Calculations on NaScTi2O6 (space group Pmc21) with r2SCAN yield a density of 4.14 g/cm³ and a cohesive energy of 6.43 eV/atom. Calculations on α-Pb3V2O8 (space group C2) with r2SCAN yield a static permittivity of 32. Experimentally, Pb3V2O8 (P21/c) has a static permittivity of 30 (ceramic, 298 K, approximate value). With r²SCAN+U, we obtain for o-LuMnO3 a volume of 11 Å³ per atom. Experiment gives LuMnO3 (P63cm) a volume of 11.98 Å³/atom (diffraction). With r²SCAN+rVV10 with independent particles and HSE06's gap, at long wavelengths, we obtain for Tc4O11F6 (space group P-1) a long-wave birefringence by independent particles of 0.251 and a long-wave refractive index by independent particles of 2.17. Calculations on Rb2Na3TlO4 (space group P21/m) with r2SCAN yield a density of 4.76 g/cm³, an energy above competing phases of 6 meV/atom and a cohesive energy of 3.12 eV/atom. With PET-MAD-S 1.6 (machine-learned potential), we obtain for AuCu3-type YPt3 a bulk modulus of 155 GPa. Calculations on W2S3Te (space group Pmn21) with PET-OMAD-S+D3(BJ) (machine-learned potential) yield a bulk modulus of 82 GPa. With r2SCAN, we obtain for Li4Be2GeSi (space group P-6m2) a density of 2.15 g/cm³, a cohesive energy of 2.99 eV/atom and a states at Fermi level of 0.11 per eV per atom. Calculations on KGaGe (space group P-6m2) with r2SCAN yield a shear modulus of 25 GPa and a Young's modulus of 60 GPa. Calculations on Ni4B3 (space group C2/c) with r²SCAN, from the Fermi surface yield a mean plasma frequency of 2.97 eV. With r²SCAN+U, we obtain for CsMnHfF7 (space group Amm2) an energy of formation of -3.6 eV per atom. With r2SCAN, we obtain for Pd5Tl2Se2 (space group P4/mmm) a resistivity at 300 K of 70 μΩ cm.